Compound & Space group & Method & Cell volume per atom [Å³/atom] & experiment \\
\hline
B1 YN & - & r2SCAN+rVV10 & 15 & volume 14.50 Å³/atom (diffraction) \\
NdCoSb2 & P4/nmm & r2SCAN & 24 & - \\
LaAmS$_{3}$ & Pnma & r2SCAN & 24 & - \\
CaZnN & P4$_{2}$/mmc & PBEsol & 16 & - \\